{"compound": "BrCsF", "space_group": "#139", "method": "r2SCAN", "D_calc [g/cc]": 4.16, "energy above the convex hull of competing phases [meV per atom]": -18, "cohesive energy Ec [eV/atom]": 2.93}
{"compound": "YbNiH2", "space_group": "P4/mmm", "method": "r2SCAN", "phonon-limited temperature coefficient of resistivity α (r2SCAN, 300 K) [% per K]": 0.486}
{"compound": "lanthanum titanium trioxide (LaTiO3)", "space_group": "#167", "method": "r2SCAN+U", "D_calc [g/cc]": 6.23, "energy above the convex hull of competing phases [meV per atom]": 11}
{"compound": "Fe3CoN", "space_group": "Pm-3m", "method": "PBE", "maximum on-site magnetic moment [μ_B]": 2.16, "magnetization [T]": 1.93, "modulus of the electron spin polarization P(EF) [%]": 60, "energy by which FM order is favored over the best competing order [meV per magnetic atom]": 52}
{"compound": "rubidium azide (RbN3)", "space_group": "#166", "method": "PBEsol", "wavenumber of the lowest-lying optical phonon at the Brillouin zone centre (negative if imaginary) [1/cm]": 115.8, "⟨ε∞⟩": 2.237, "polarization-averaged long-wavelength refractive index": 1.496, "ne − no": 0.368}
{"compound": "CdCl2O2Sr2", "space_group": "#12", "method": "HSE06", "calculated minimum direct energy gap [eV]": 5.05}
{"compound": "CaIr2P2", "space_group": "P3221", "method": "r2SCAN", "formation energy per atom [eV/atom]": -1.03}
{"compound": "Al3P2Sb", "space_group": "#119", "system": "(001) in-plane biaxial strain of +1.6%", "method": "GW (G0W0@PBE)", "calculated band gap [eV]": 1.71}
{"compound": "ordered Sb2S1.5Te1.25Se0.25", "space_group": "#6", "method": "HSE06@PBE", "calculated band gap [eV]": 0.82}
{"compound": "Ga5Pd3Si", "space_group": "#44", "method": "r2SCAN", "calculated band gap [eV]": 0.00}
{"compound": "Li3Fe13Co4", "space_group": "I4/mcm", "method": "r2SCAN", "D_calc [g/cc]": 6.32, "energy above the convex hull of competing phases [meV per atom]": 328, "cohesive energy Ec [eV/atom]": 3.99, "density of states at the Fermi energy [per eV per atom]": 0.50}
{"compound": "CdTi", "space_group": "#129", "system": "(001) in-plane biaxial strain of +3%", "method": "PBEsol", "ρab (phonon-limited, 300 K) [μΩ-cm]": 36.43, "phonon-limited electrical resistivity ρc at 300 K [μΩ-cm]": 38.29, "electron-phonon coupling constant λ": 0.578, "conduction-electron mean free path at 300 K [nm]": 5.571}
{"compound": "AlB2O6Y", "space_group": "#15", "method": "PBE", "D_calc [g/cc]": 4.39, "energy above the convex hull of competing phases [meV per atom]": 58, "cohesive energy Ec [eV/atom]": 6.74}
{"compound": "As3Lu2O12Rb3", "space_group": "#15", "method": "r2SCAN", "remark": "without LO-TO splitting", "highest optical phonon frequency at Γ [1/cm]": 928}
{"compound": "CNNaO", "space_group": "#160", "system": "external pressure of 2.5 GPa", "method": "PBEsol", "C44 [GPa]": -8.60}
{"compound": "delafossite CuLaO2", "method": "PBE", "remark": "doubtful", "direction-averaged hole mass mh (harmonic mean) [m₀]": 2.071}
{"compound": "Be3Mn2Si", "space_group": "#166", "method": "r2SCAN", "maximum on-site magnetic moment [μ_B]": 2.75, "magnetization [T]": 1.00, "modulus of the electron spin polarization P(EF) [%]": 13, "energy by which FM order is favored over the best competing order [meV per magnetic atom]": 31}
{"compound": "rock-salt BaS", "space_group": "Fm-3m", "system": "-1.6% biaxial strain in the (110) plane", "method": "PBEsol", "B0 [GPa]": 51, "expt.": "BaS (Fm-3m): bulk modulus 55.1 GPa (high-pressure X-ray diffraction)"}
{"compound": "CoNi6Pt", "space_group": "#123", "method": "PET-OMat-S (machine-learned potential)", "formation energy per atom [eV/atom]": -0.03}
{"compound": "II-Nb2Ni4O9", "method": "r2SCAN+U", "D_calc [g/cc]": 5.90, "energy above the convex hull of competing phases [meV per atom]": 12}
{"compound": "PdPtS2", "space_group": "#84", "method": "HSEsol", "magnetic moment [μB/atom]": 0.00}
{"compound": "Zr6Rh2Cu", "space_group": "I4/mcm", "method": "r2SCAN", "modulus of rigidity [GPa]": 17, "Young's modulus E [GPa]": 49}
{"compound": "ILa3P2", "space_group": "#164", "method": "r2SCAN+rVV10", "current spin polarisation (positive for majority spin) [%]": 0.0}
{"compound": "NaNCSe", "space_group": "R3m", "method": "PBE0", "calculated band gap [eV]": 4.89}